calcium zinc oxysulfide [P6$_{3}$mc]; r²SCAN; average longitudinal optical (LO) phonon energy 51 meV
P63/mmc InGaO3(0001) on R-3m Ba3P2O8(0001); r2SCAN+rVV10 with HSE06 band edges; valence-band edge of InGaO$_{3}$ above that of Ba$_{3}$P$_{2}$O$_{8}$ -3.15 eV; conduction-band edge of InGaO$_{3}$ above that of Ba$_{3}$P$_{2}$O$_{8}$ -6.91 eV
Ba(ClO$_{3}$)$_{2}$·H$_{2}$O [C2/c], vacancy on the H sublattice; HSE; (0/+1) defect level above the top of the valence band 1.22 eV; (0/+1) defect level below the bottom of the conduction band 5.88 eV; (-1/0) defect level above the top of the valence band 3.02 eV; (-1/0) defect level below the bottom of the conduction band 4.08 eV
Hf2BiN [R3m]; LAK (remark: doubtful: it includes the strain energy of another functional's geometry); heat of formation -0.65 eV atom⁻¹
NbTiLaO$_{6}$ [C2]; r²SCAN; nearest-neighbour Ti–O distance 1.87 Å; nearest-neighbour Nb–O distance 1.91 Å; nearest-neighbour La–O distance 2.42 Å
Mg$_{2}$CaAs$_{2}$ [P$\bar{3}$m1], substitutional O impurity at the As site; HSE; (0/+1) defect level above the top of the valence band 1.45 eV; (0/+1) defect level below the bottom of the conduction band 0.46 eV; (-1/0) defect level above the top of the valence band 1.85 eV; (-1/0) defect level below the bottom of the conduction band 0.05 eV
SnCrSr$_{2}$O$_{6}$ [C2/m]; r2SCAN+U and HSE06; ε$_{inf}$ 4.75; ionic part of the relative permittivity 20.2; refractive index 2.18; birefringence Δn 0.130; reflectivity below the band gap 0.138; electronic polarizability volume 16.2 Å³ per formula unit
SnZrSc [P6$_{3}$/mmc], (11$\bar{2}$0)-oriented surface; r²SCAN; work function φ 3.80 eV
RhSrBa2O6 [Fm-3m]; r²SCAN; energy separation to the next valence band of the same spin 0.10 eV
AgRh$_{2}$Y$_{3}$ [P4/mmm], (110)-oriented surface, 9.6 Å thin film; r²SCAN; average distance from each atom to its closest neighbor 2.860 Å; height difference between the highest and lowest nuclei in the film 7.415 Å; shortest interatomic distance d$_{min}$ 2.722 Å
Cs2CoCl4 [Pnma]; HSE; ε$_{inf}$ 2.65; refractive index 1.63; birefringence Δn 0.014; reflectivity below the band gap 0.057; electronic polarizability volume 19.0 Å³ per formula unit; vs measured: refractive index = 1.575 (powder, at 589 nm, least principal value, grain immersion in white light)
Cr$_{2}$NiTe$_{4}$ [Fd$\bar{3}$m]; r2SCAN with spin–orbit coupling; orbital moment per Ni atom (M ∥ a) 0.087 μB; orbital moment per Cr atom (M ∥ a) 0.011 μB
ZnIr$_{2}$Ni$_{9}$ [P$\bar{3}$m1], (10$\bar{1}$0)-oriented surface; r²SCAN; work function φ 4.71 eV
MnZn$_{4}$Se$_{4}$S [Imm2]; r²SCAN; average vibrational frequency of the zinc atoms 146 cm-1; average vibrational frequency of the manganese atoms 164 cm-1; average vibrational frequency of the selenium atoms 159 cm-1; average vibrational frequency of the sulfur atoms 254 cm-1
Ru$_{2}$YAs$_{2}$ [I4/mmm]; r²SCAN; rigidity modulus 69.8 GPa; Young's modulus (Y) 181 GPa; Poisson's ratio ν 0.30; crystallographic density D$_{x}$ 8.39 g cm⁻³; inverse volume compressibility 146 GPa; Ranganathan–Ostoja-Starzewski anisotropy index 0.35
thorium nitride bromide [P4/nmm], 300 K; r2SCAN+rVV10; median phonon mean free path for heat conduction 23 nm; median speed of heat-carrying phonons 2.4 km s⁻¹; median relaxation time τ of the heat carriers 11 ps
Zr5Al3C [P63/mcm], (10-11) surface, ending in half a plane of ZrAl over ZrAl and ZrAl; r²SCAN; work function φ 3.65 eV
CrRu$_{2}$Sb [Fm$\bar{3}$m]; r²SCAN; volume-specific absorption cross-section σ$_{abs}$/V of a small sphere in H₂O (400–700 nm) 9.1 μm²/μm³; volume-specific absorption cross-section σ$_{abs}$/V of a small sphere in H₂O (700–1350 nm) 3.3 μm²/μm³
PdAgC2 [P63/mmc]; MS1; theoretical band-gap energy 0.00 eV
calcium carbodiimide [R$\bar{3}$m], 300 K; r²SCAN; size of cubic forces relative to harmonic forces in per cent for classical thermal motion 16; Γ$_{4ph}$ as a percentage of Γ$_{total}$ for heat-carrying phonons 39; percentage of lattice thermal conductivity from wave-like tunnelling 1
V$_{2}$NbTaPbO$_{11}$ [R3m], (0001)-plane biaxial strain: +1%; GGA-PBEsol; V/N 15.2 Å^3/atom
Fe2NiRh9 [P4/mmm]; r²SCAN; elastic stiffness constant C$_{11}$ 350 GPa; elastic stiffness constant C$_{12}$ 199 GPa; elastic stiffness constant C$_{13}$ 193 GPa; elastic stiffness constant C$_{33}$ 352 GPa; elastic stiffness constant C$_{44}$ 162 GPa; elastic stiffness constant C$_{66}$ 165 GPa
Pd$_{5}$Rh$_{4}$Si$_{4}$ [I4/m]; r²SCAN; reflectivity for light of wavelength 450 nm 48 %; reflectivity for light of wavelength 550 nm 53 %; reflectivity for light of wavelength 633 nm 56 %; reflectivity for light of wavelength 650 nm 56 %
amorphous InGaZnO4, Fe on In's site; HSE (remark: this method failed its lab check; a learned potential made the glass; often metastable); site-to-site standard deviation of the ε(0/-1) transition level relative to the valence band maximum 0.14 eV
R$\bar{3}$m RbSmS$_{2}$(10$\bar{1}$4)/P$\bar{4}$m2 Si$_{3}$Ge(210) [diamond structure (310)]; r2SCAN+rVV10 with HSE06 band edges (remark: 4f levels left out); valence-band edge of RbSmS$_{2}$ above that of Si$_{3}$Ge -1.28 eV; conduction-band edge of RbSmS$_{2}$ above that of Si$_{3}$Ge 0.99 eV
Pd$_{3}$Hf$_{5}$ [P4/mmm], (110)-oriented surface, 11.4 Å thin film; rev-vdW-DF2 (remark: doubtful: it includes the strain energy of another functional's geometry); E$_{surf}$ 1.97 J/m²
ZnRhZrHf [P4mm]; r²SCAN; intraband plasma frequency 4.06 eV; root mean square (RMS) electron velocity on the Fermi surface 4.46 ×10⁵ m/s; ρ$_{0λ}$ product 14.0 ×10⁻¹⁶ Ω m²; smallest principal plasma frequency 3.58 eV; largest principal value of ω$_{p}$ 4.28 eV; resistivity–mean free path product along the best axis 13.2 ×10⁻¹⁶ Ω m²
IrNi$_{9}$Cr$_{2}$ [P$\bar{1}$]; r²SCAN; heat of formation 0.02 eV atom⁻¹
sulvanite-type Cu3TaS4 [P-43m], N on S's site, in the growth that favours it most; r2SCAN with HSE06 band edges (remark: further charges may be stable); E$_{form}$ at the VBM (q = -1) 3.71 eV
Zn$_{2}$Ir$_{4}$Sr$_{3}$ [C2/m]; r²SCAN; imaginary part of the interband dielectric function at 3 eV 12; imaginary part of the interband dielectric function at 5 eV 6.8
Mn3ZnC [Pm-3m]; r²SCAN; Mn RMS displacement per axis at 0 K 0.043 Å; Zn RMS displacement per axis at 0 K 0.044 Å; C RMS displacement per axis at 0 K 0.051 Å
MoPr$_{3}$O$_{7}$ [P2$_{1}$2$_{1}$2$_{1}$]; r2SCAN+U; energy separation to the next valence band of the same spin 0.00 eV